Simulation summary

Sn(100) on CaMoO4(001) (scheelite structure) | r2SCAN+rVV10 (remark: this method failed a lab check: a work of adhesion's change between two substrates) | interface separation energy 0.33 J/m2 | W$_{ad}$ (capped at 2γ_metal) 0.33 J/m2 | wetting angle 116 °
Sr$_3$AsBrCl$_2$ (space group No. 123) | r2SCAN+rVV10 | modulus of the bromine nuclear quadrupole coupling e²Qq/h 57.6 MHz | highest zero-field quadrupole resonance frequency of the Br nuclei 28.8 MHz | V$_{zz}$ at the Cl nucleus -4.12 ×10²¹ V/m² | Cl quadrupolar asymmetry parameter η$_Q$ 0.09 | modulus of the chlorine nuclear quadrupole coupling e²Qq/h 8.13 MHz | highest zero-field quadrupole resonance frequency of the Cl nuclei 4.07 MHz
Pd$_2$Si (space group No. 225), (110) face, 12.0-Å-thick slab | HSE06 hybrid DFT | D(E) averaged from about 0.2 eV below to about 0.2 eV above E$_F$ 0.248 states/eV per atom
C9H6CoN6O2 (space group C2/m) | r2SCAN+rVV10 | formation enthalpy -0.08 eV per atom
V$_3$Se$_4$ (space group No. 12) | r2SCAN meta-GGA | shear modulus 52.0 GPa | Young's modulus 126 GPa | Poisson's ratio σ 0.21 | calculated density 5.73 g/cm³ | B 71.3 GPa | universal elastic anisotropy (A$_U$) 0.23
CuAu8 (space group I4/mmm) | r2SCAN meta-GGA | average volume per atom 16.9 Å^3/atom
marcasite-type RuP$_2$ (space group No. 58), valence-band holes | HSE06 + SOC | maximum power factor per unit relaxation time (PF/τ) for Seebeck magnitudes ≥ 100 μV/K at 600 K 49 ×10¹⁰ W/(m K² s)
RhPt$_2$Cu (space group No. 166) | r2SCAN meta-GGA | Fermi-level DOS including spin-orbit effects 1.06 per eV per atom | cohesive energy including spin-orbit coupling 4.93 eV per atom
RhSn$_2$ (space group No. 64), neutral Rh monovacancy (V$_{Rh}$), in the rhodium-rich limit | r2SCAN meta-GGA | E$_f$ (unrelaxed) 1.78 eV | Δμ$_{tot}$ 0.0 μ_B
CaCo3V4O12 (space group P1) | r2SCAN+U | hull distance 57 meV/atom | calculated density 5.11 g/cm³
Nb$_2$Ni$_3$Al (space group No. 194) | r2SCAN meta-GGA | second-order elastic constant C$_{11}$ 329 GPa | second-order elastic constant C$_{12}$ 115 GPa | second-order elastic constant C$_{13}$ 138 GPa | second-order elastic constant C$_{33}$ 337 GPa | second-order elastic constant C$_{44}$ 85.8 GPa
Ba$_3$Tm$_4$O$_9$ (space group No. 155) | r2SCAN meta-GGA | average volume per atom 16.3 Å^3/atom [experiment: Ba3Tm4O9 (R3): volume = 16.51 Å³/atom (diffraction)]
CaMgNiGe2 (space group I-4m2) | r2SCAN meta-GGA | V$_{zz}$ at the Ge nucleus -6.09 ×10²¹ V/m² | Ge quadrupolar asymmetry parameter η$_Q$ 0.56 | modulus of the germanium nuclear quadrupole coupling e²Qq/h 28.8 MHz | highest zero-field quadrupole resonance frequency of the Ge nuclei 4.68 MHz
non-crystalline Ge$_{16}$Te$_{34}$Se$_{50}$ (at.%) | r2SCAN+rVV10 (remark: a learned potential made the glass; its conductivities tend to be high) | minimum thermal conductivity κ$_{min}$ at 300 K from the Cahill model 0.24 W/(m·K) | Cahill minimum lattice thermal conductivity κ$_{min}$ at high temperature 0.24 W/(m·K) | longitudinal speed of sound 2.12 km/s | S-wave velocity 1.16 km/s
In$_2$SiPo (space group No. 122), (211) face | r2SCAN+rVV10 | surface energy 0.63 J/m2
BiRhS (space group No. 198), (210) face | r2SCAN+rVV10 | surface energy 1.22 J/m2